First-principles data

According to r2SCAN, Pr3Nd2Ge3 (P6_3/mcm) has a density of 6.67 g/cc, an energy above the convex hull of competing phases of 21 meV/atom and an electronic density of states at the Fermi level N(EF) of 0.75 per eV per atom.
At the PBEsol level, Sc4As3Se (Pm-3m) shows an electronic DOS in a window of about ±0.4 eV centered on the Fermi energy of 0.260 states/eV per atom.
According to r²SCAN+rVV10 with HSE06 band edges, Br_Cl in TaI2Cl2 (Immm) (host decomposition products as atomic reservoirs) (remark: further charges may be stable) has a formation energy at the VBM for charge state 0 of 0.01 eV.
At the r2SCAN level, a (2-1-12)-oriented KNdAg6Sc3NbO12 surface (P312) shows a surface energy γ of 0.8 J/m².
According to phonons alone in r²SCAN, at 300 K, DyCu2Si2 (I4/mmm) has an electron mean free path λ at 300 K (r2SCAN) of 17.5 nm.
At the r²SCAN+rVV10 level, AgZnGaSe3 (Cm) (at a temperature of 300 K) shows an a-axis lattice thermal conductivity of a single 100 nm grain of 1.0 W/m·K, a b-axis lattice thermal conductivity of a single 100 nm grain of 1.8 W/m·K and a c-axis lattice thermal conductivity of a single 100 nm grain of 0.94 W/m·K.
At the r2SCAN level, FeTaO4 (I-4m2) (-3.6% (001) biaxial strain, out-of-plane dimension fixed) shows a highest Gamma-point phonon wavenumber of the calculated cell of 1061 1/cm, an E_strain of 56.34 meV/atom and an average in-plane stress (tensile positive) of -22.12 GPa.
At the r2SCAN level, InSb (remark: doubtful: the gap is so narrow that the bands may be crossed or inverted) shows a calculated minimum direct band gap of 0.024 eV. In the lab, InSb (F-43m) shows a band gap of 0.18 eV (sphalerite, at Γ).
According to r2SCAN, Ti4SiBi2 (I4/mcm) has an atomic volume of 20 Å³/atom.
According to r2SCAN, Mg5Ag4 (I4/mmm) has an unscreened plasma energy of the conduction electrons of 7.16 eV, a lowest of the three principal unscreened plasma energies of 6.99 eV, an energy of the lowest plasmon mode of 8.90 eV, a localized surface plasmon resonance quality factor −ε1/ε2 at 633 nm of 0.62, an αs (opaque sample) of 21 % and a visible light transmittance of a 10 nm film of 21 %.
According to LDA, the (010) surface of B4NP2As (Cm) (4.6 Å film) has a conduction band minimum below the vacuum level of 5.8 eV.
According to r²SCAN+rVV10 shifted to the HSE06 gap, Cs3Rb2H5 (C2/m) has a refractive index along the b axis at 589 nm of 1.74, a RI at 589 nm (61° from the c axis) of 1.75 and a refractive index n at 25° from [100] (λ = 589 nm) of 1.77.
According to r²SCAN+D3, olivine-type LiNiPO4 has a calculated direct gap Eg^dir of 3.05 eV. In the lab, it shows an optical gap of 5.1 eV (powder, main absorption edge in diffuse reflectance).
At the r²SCAN+rVV10 level, MnPS3 (001) [C2/m] with a CdBr2 (0001) [P6_3mc] [4H polytype] overlayer shows a work per unit area to separate the interface into two free surfaces of 0.201 J/m², a shortest nearest-neighbor distance across the interface of 3.54 Å and an interface dipole potential step ΔV of -0.0202 eV.
According to MS2, Na2Te5 (C2/m) (remark: doubtful: it includes the strain energy of another functional's geometry) has an E_f of -0.4 eV/atom.
At the r2SCAN level, O_C (site 1 of 3) in TiHfCN (P4mm) (1-in-12 replacement) shows an a of 3.136 Å, a cell parameter along the c axis of 13.42 Å, a mean distance between the dopant and its 6 nearest neighbours of 2.282 Å and a change in cell volume per atom of -0.247 %.
At the r²SCAN with spin–orbit coupling level, hole carriers in La4YN5 (I4) (remark: The undoped crystal's own electrons and holes change the coefficient by 10 μV/K or more up to 10¹⁹ per cm³ at 600 K and up to 10²⁰ at 900 K, and the second set's often at heavier doping and lower temperature too. Those values, of which some even have their sign reversed, hang on the gap, and on giving electrons and holes the same relaxation time. r2SCAN usually makes a gap too narrow. HSE06 gives these bands a gap of 0.92 eV) shows a max. power factor/τ (T = 300 K) of 21 ×10¹⁰ W/(m K² s), a max. power factor/τ (T = 600 K) of 48 ×10¹⁰ W/(m K² s) and a max. power factor/τ (T = 900 K) of 74 ×10¹⁰ W/(m K² s).
According to PBEsol+D3(BJ), Rb2CaZn2Se4 (C2/m) (remark: doubtful: it includes the strain energy of another functional's geometry) has an E_f of -1.2 eV/atom.
According to r2SCAN, Ba2SrAl2N4 (C2/c) has a calculated bandgap of 1.9 eV.
According to r2SCAN, Ag4SnP10 (R3m) has an electronic density of states N(EF) with SO coupling of 0.019 per eV per atom.
At the r²SCAN+rVV10 level, GeNbSe6 (P-1) shows a density of 5.67 g/cc, an energy above the convex hull of competing phases of 96 meV/atom and an E_coh of 3.80 eV/atom.
At the r²SCAN with HSE06 band edges level, V_O in BaY2Si2O7F2 (P-1) (Wyckoff 2i, at 0.29 0.55 0.64 in direct coordinates) (remark: further charges may be stable) shows a number of unpaired spins in charge state +2 of 0.00, a number of unpaired spins in charge state 0 of 0.00 and a number of unpaired spins in charge state -1 of 1.
At the r²SCAN+U+rVV10 level, C2H6KO10P2V2 (P-1) shows a mean K Bader volume of 20.5 Å^3, a mean V Bader volume of 7.2 Å^3, a mean H Bader volume of 5.0 Å^3, a mean C Bader volume of 10.4 Å^3, a mean P Bader volume of 3.4 Å^3 and a mean O Bader volume of 15.9 Å^3.
At the r²SCAN+rVV10 level, Ni2Si (001) [Pnma] with a Co (100) [Fm-3m] overlayer shows a work per unit area to separate the interface into two free surfaces of 4.09 J/m², a shortest nearest-neighbor distance across the interface of 2.33 Å and a contact potential of -0.0817 eV.
According to r2SCAN, BaCaCu8P4 (C2/m) (+0.75% biaxial strain in the (100) plane) has an electronic DOS in a window of about ±0.4 eV centered on the Fermi energy of 0.336 states/eV per atom, an E_strain of 0.819 meV/atom and an average in-plane stress (tensile positive) of 1.088 GPa.
According to HSE06, Rb8HBr3Cl4 (R-3m) has a calculated E_gap with SO coupling of 4.25 eV.
According to r2SCAN, InGeSbO6 (P42nm) has a magnitude of e²qQ/h at the Ge site of 10.4 MHz, a highest-frequency Ge NQR line of 1.71 MHz, a Vzz at the Sb nucleus of -4.14 ×10²¹ V/m², a Sb quadrupolar asymmetry parameter ηQ of 0.18, a magnitude of e²qQ/h at the Sb site of 54.3 MHz and a highest-frequency Sb NQR line of 16.2 MHz.
According to r2SCAN, Mg4P6N12Se (I-43m) has a root-mean-square displacement of Mg along one axis at 0 K of 0.052 Å, a root-mean-square displacement of P along one axis at 0 K of 0.037 Å, a root-mean-square displacement of N along one axis at 0 K of 0.051 Å and a root-mean-square displacement of Se along one axis at 0 K of 0.042 Å.
According to r2SCAN, Sc6SbSe5 (C2/m) has a real part of the dielectric function at 633 nm of 0.04 and an ε2 at 633 nm of 2.9.
At the r2SCAN level, Sr3Pd3Zn2 (Cmcm) shows a Vzz at the Zn nucleus of 2.65 ×10²¹ V/m², a Zn quadrupolar asymmetry parameter ηQ of 0.28, a magnitude of e²qQ/h at the Zn site of 7.81 MHz and a highest-frequency Zn NQR line of 2.31 MHz.
According to HSE06, the (010) surface of HfRhAs (Pnma) (7.8 Å film) has a calculated bandgap of 0.0 eV.
At the r2SCAN level, Ir2Al9 (P21/c) shows a density of states at the Fermi level of 0.20 per eV per atom.